DFT results

r²SCAN predicts that hcp Cd has a volume per atom of 22.1 Å³/atom. Experiment gives it a volume of 21.59 Å³/atom (diffraction).
r²SCAN predicts that SrTiSb (I4/mmm, No. 139) (+0.5% biaxial strain in the (110) plane) (remark: without LO-TO splitting) has a maximum zone-center phonon frequency (no LO-TO splitting) of 218 1/cm.